Simulation summary

- CaRu2GeAs (I4mm), -0.5% biaxial strain in the (100) plane: r2SCAN-L N(E) within ~0.2 eV of E_F 0.548 states/eV per atom, E(ε) − E(0) 0.724 meV atom⁻¹, mean in-plane stress σ_∥ (positive = tensile) -0.945 GPa
- In3AlSb2As2 (R3m), +1.2% biaxial strain in the (0001) plane: optB86b-vdW N(E) within ~0.2 eV of E_F 0.042 states/eV per atom
- HfZrPtTe6 (P3m1): DFT-PBEsol N(E) within ~0.2 eV of E_F 0.302 states/eV per atom
- Co4N (tetracobalt nitride) (Pm-3m): MS-PBEl N(E) within ~0.2 eV of E_F 0.993 states/eV per atom, spin polarization near E_F -77.44 %, highest spin moment of any atom 2.027 Bohr magnetons; vs measured: Co4N (Pm-3m): ordered moment = 1.75 μB (film, for Co, 17 K, polarised neutron reflectivity at 0.5 T)
- YCuBC (P4/nmm): OFR2 N(E) within ~0.2 eV of E_F 0.267 states/eV per atom
- TiV2Mo (F-43m): MS0 N(E) within ~0.2 eV of E_F 1.771 states/eV per atom, Fermi-surface average of v_F 3.571 10⁵ m/s
- NbAl4 (I4/m): optB88-vdW N(E) within ~0.2 eV of E_F 0.554 states/eV per atom
- Ag5Tl3 (C2/m): HISS (remark: doubtful: the cells may differ in a second way, such as a distortion that only some of them made, so their differences needn't come from the stated change) N(E) within ~0.2 eV of E_F 0.228 states/eV per atom
- Zr2CO (R-3m): DFT-PBEsol N(E) within ~0.2 eV of E_F 0.296 states/eV per atom, Fermi-surface average of v_F 6.860 10⁵ m/s, G_VRH 121.5 GPa, E_VRH 307.0 GPa, elastic stiffness coefficient c11 388.1 GPa, elastic stiffness coefficient c12 135.7 GPa
- Ta4AlW5 (P4/mmm), +1% biaxial strain in the (001) plane, other dimensions held: DFT-r2SCAN N(E) within ~0.2 eV of E_F 0.680 states/eV per atom, E(ε) − E(0) 5.554 meV atom⁻¹, mean in-plane stress σ_∥ (positive = tensile) 5.381 GPa
- CrOsCo4Al2 (R-3m): DFT-PBEsol N(E) within ~0.2 eV of E_F 0.695 states/eV per atom, spin polarization near E_F 55.73 %, highest spin moment of any atom 1.871 Bohr magnetons
- CoCuO4 (Cmmm): DFT-PBEsol N(E) within ~0.2 eV of E_F 0.698 states/eV per atom, spin polarization near E_F -14.56 %, highest spin moment of any atom 0.924 Bohr magnetons
- SrAuSi (Pmma): DFT (LDA) (remark: doubtful) N(E) within ~0.2 eV of E_F 0.351 states/eV per atom
- Hf6CuTe2, (10-10) film, about 13 Å thick (on the ordered crystal's own axes): DFT-PBEsol N(E) within ~0.2 eV of E_F 1.040 states/eV per atom
- BaYAg2(110) (P4/mmm), 8.0 Å film: DFT (LDA) N(E) within ~0.2 eV of E_F 1.003 states/eV per atom
- Al2B3N3P2 (R3m): MS0 N(E) within ~0.2 eV of E_F 0.125 states/eV per atom
- NbNi (P4/mmm): AM05 N(E) within ~0.2 eV of E_F 0.939 states/eV per atom, Fermi-surface average of v_F 4.347 10⁵ m/s, directionally averaged bare plasma frequency 6.650 eV, intraband plasma frequency ω_p (E ∥ ab) 6.711 eV, intraband plasma energy for polarisation parallel to the c axis 6.526 eV, orientationally averaged ρλ figure of merit 6.030 10⁻¹⁶ Ω m²
- Sr3PtAl2InSb2 (Amm2): DFT (LDA) N(E) within ~0.2 eV of E_F 0.318 states/eV per atom
- MgTaN2 (I41/amd), (101) surface, 7.7 Å film: DFT-HSE06 N(E) within ~0.2 eV of E_F 0.129 states/eV per atom
- CuAu2Zn (P4mm): DFT (LDA) N(E) within ~0.2 eV of E_F 0.271 states/eV per atom, Fermi-surface average of v_F 11.35 10⁵ m/s
- Sc4AlGa3 (Cm), at 20 GPa: DFT-PBEsol N(E) within ~0.2 eV of E_F 1.082 states/eV per atom
- Y2LiSb4 (P-4m2): optB88-vdW N(E) within ~0.2 eV of E_F 0.405 states/eV per atom
- WCoPt2(100) (I4/mmm), 3.8 Å film: r2SCAN+rVV10 N(E) within ~0.2 eV of E_F 0.591 states/eV per atom, spin polarization near E_F -9.24 %, highest spin moment of any atom 1.997 Bohr magnetons
- WP2 (C2/m), +3% biaxial strain in the (100) plane: r2SCAN+SOC N(E) within ~0.2 eV of E_F 0.268 states/eV per atom